Computed values

[DFT-r2SCAN] Ga₃Al₃P₄N₂ (#156): volume = 16.9 Å³ per atom
[DFT-PBEsol] SbB4P5 (R3m): volume = 13.8 Å³ per atom
[DFT-r2SCAN] BiCdNpO₆ (#163): volume = 14.9 Å³ per atom
[DFT-r2SCAN] Mn₂MoGa (#123): volume = 14.5 Å³ per atom
[PET-MAD-S 1.6 (machine-learned potential)] BaAu (#62): volume = 33.2 Å³ per atom; vs expt.: volume = 32.83 Å³/atom (diffraction)
[DFT-HSE06] RuCoNiAl3 (P4mm), +1% biaxial strain in the (001) plane: volume = 12.3 Å³ per atom
[r²SCAN+rVV10] Cs₂KIrI₆ (#225): volume = 41.9 Å³ per atom
[DFT-r2SCAN] CdZr3C2 (P63/mmc): volume = 16.7 Å³ per atom
[DFT-r2SCAN] Li₄CuNCl₂ (#71): volume = 15.6 Å³ per atom
[DFT-PBEsol] Nb₃TiSi₂Sn₂ (#187): volume = 18.6 Å³ per atom
[HISS] InSn (#70): volume = 26.7 Å³ per atom
[r²SCAN+D3(BJ)] LiBi₄Nb₃O₁₄ (#15): volume = 13.5 Å³ per atom; vs expt.: volume = 13.56 Å³/atom (293 K, diffraction)
[DFT-r2SCAN] MnAsTe (P21/c): volume = 23.8 Å³ per atom
[DFT-PBEsol] Hf3NbN4 (Pmmm): volume = 11.2 Å³ per atom
[DFT-r2SCAN] Ni₂PdGe (#123): volume = 12.3 Å³ per atom
[DFT-PBEsol] Ni₃Al₅ (#12), -3% biaxial strain in the (001) plane: volume = 12.7 Å³ per atom